First-principles data

## CsUSe2 in R-3m, No. 166
r2SCAN+rVV10 results
interband part of Im ε(ω) at a photon energy of 0.5 eV: 9.0
interband part of Im ε(ω) at a photon energy of 0.75 eV: 5.6
interband part of Im ε(ω) at a photon energy of 1 eV: 3.5
interband part of Im ε(ω) at a photon energy of 1.25 eV: 2.0
interband part of Im ε(ω) at a photon energy of 1.5 eV: 2.5
interband part of Im ε(ω) at a photon energy of 2 eV: 0.90

## B3 magnesium selenide, +0.75% biaxial strain in the (111) plane
PET-MAD-S 1.6 (machine-learned potential) results
min. optical phonon freq. at Γ (imag. as negative): 269.7 cm-1
lattice thermal conductivity at room temperature, averaged over x, y and z: 25.98 W/m-K
κL perpendicular to c at room temperature: 25.97 W/m-K
lattice thermal conductivity κL along c at room temperature: 26.00 W/m-K
direction-averaged lattice contribution to the thermal conductivity at room temperature with every element isotopically pure: 29.01 W/m-K

## beryllium diphosphide in C2/c, No. 15
r²SCAN results
coefficient of thermal expansion (CTE) in the a direction at room temperature: 5.3 ppm/K
b-axis CTE at room temperature: 5.3 ppm/K
αc(300 K): 4.7 ppm/K

## Pb4SnSTe4 in R-3m, No. 166
PBEsol results
incompressibility: 48 GPa

## CaIn2 in P63/mmc, (10-10) surface, ending in Ca over In
r²SCAN results
work function: 2.39 eV

## Bi4CrWO12 in C2
r2SCAN+U results
volume per atom: 14.2 Å³/atom

## PtZn2Ga in P63/mmc, No. 194
r²SCAN results
volume per atom: 15.6 Å³/atom

## LiCd3(110) in Pm-3m, No. 221
r²SCAN results
work function: 3.99 eV

## Mg8ZnAl2 in Immm
r²SCAN results
Zn 3d electron count per atom (filled states): 10
zinc 3d band centre (filled states only, Fermi level at zero): -7.59 eV
Al 3p electron count per atom (filled states): 3.8
aluminum 3p band centre (filled states only, Fermi level at zero): -2.53 eV

## Ra2CuO2Cl in R-3m
r2SCAN+rVV10 results
elastic constant C11: 69.5 GPa
elastic constant C12: 40.2 GPa
elastic constant C13: 34.0 GPa
elastic constant C33: 58.7 GPa
elastic constant C44: 12.8 GPa
elastic constant C14: 5.3 GPa

## CuAg4 in P4/nmm, No. 129
r²SCAN results
Re(ε) at 633 nm: -16
imaginary part of the relative permittivity at 633 nm: 2.2

## AgGa(SeO4)2(001) in C2/m, No. 12
r2SCAN+rVV10 results
remark: may be polar
surface energy γ: 1.09 J/m2

## BaSrAl2Ge2 in P-3m1
r²SCAN results
bulk resistivity at room temperature: 120.0 μΩ cm

## Ba2MgZn3Ge4 in P-4m2, No. 115
r²SCAN results
modulus of rigidity (G): 39.7 GPa
Young's modulus (Y): 96.9 GPa
Poisson's ratio σ: 0.22
volumetric mass density: 5.85 g cm⁻³
bulk modulus (K): 57.6 GPa
universal anisotropy index A^U: 0.24

## LaPt2Sb2 in P21/m, No. 11
r²SCAN results
5d-projected local density of states at the Fermi level per eV per lanthanum atom: 0.40
4f-projected local density of states at the Fermi level per eV per lanthanum atom: 0.093
5d-projected local density of states at the Fermi level per eV per platinum atom: 0.22
5s-projected local density of states at the Fermi level per eV per antimony atom: 0.032
5p-projected local density of states at the Fermi level per eV per antimony atom: 0.27

## TbCuS2 in P21/c, No. 14
r²SCAN results
nearest-neighbour bond length d(Cu–S): 2.30 angstrom
nearest-neighbour bond length d(Tb–S): 2.77 angstrom

## ScZr2Au in P4mm
r²SCAN results
magnitude of the spin contribution to the scandium magnetic moment in the presence of SOC: 0.24 μ_B
total spin magnetization with SOC: 0.81 μB per formula unit

## ScGaMoO6 in P42nm
r²SCAN results
effective LO phonon energy ħω_LO: 83 meV

## B2 TiRu in Pm-3m, +6.75% shear strain between [110] and [001]
HSE06 results
calculated E_gap: 0.00 eV
measured: unstrained TiRu (B2, Pm-3m): band gap 0 eV (a metal, no gap)

## La5Al2 in Ibam, No. 72
r²SCAN results
unscreened Drude plasma energy: 2.43 eV
unscreened plasma energy (minimum over polarisation directions): 2.07 eV
lowest-energy plasmon: 11.53 eV
localized surface plasmon resonance quality factor −ε1/ε2 at 633 nm: 0.34
fraction of incident sunlight absorbed by an opaque specimen: 34 %
luminous transmittance of a 10 nm thick film: 19 %

## BiGaTeO6 in P-31c, No. 163
r²SCAN results
calculated smallest direct gap: 3.18 eV
calculated electronic band gap Eg with SOC included: 2.38 eV
measured: BiGaTeO6 (P312): band gap 3.49 eV (298 K, UV-vis diffuse reflectance)

## Y2Ni3RhGe4 in P-4m2, No. 115
r²SCAN results
modulus of rigidity (G): 61.0 GPa
Young's modulus (Y): 159 GPa
Poisson's ratio σ: 0.31
volumetric mass density: 7.70 g cm⁻³
bulk modulus (K): 137 GPa
universal anisotropy index A^U: 0.30

## LaInSe2 in Amm2, No. 38
r2SCAN with spin–orbit coupling results
hole-band spin splitting: 16 meV
valence-band spin-splitting strength αv: 0.54 eV Å
spin splitting ΔCB: 0.00 meV

## MnFe2TiO6 in R3, No. 146
r2SCAN+U results
modulus of rigidity (G): 81 GPa
Young's modulus (Y): 212 GPa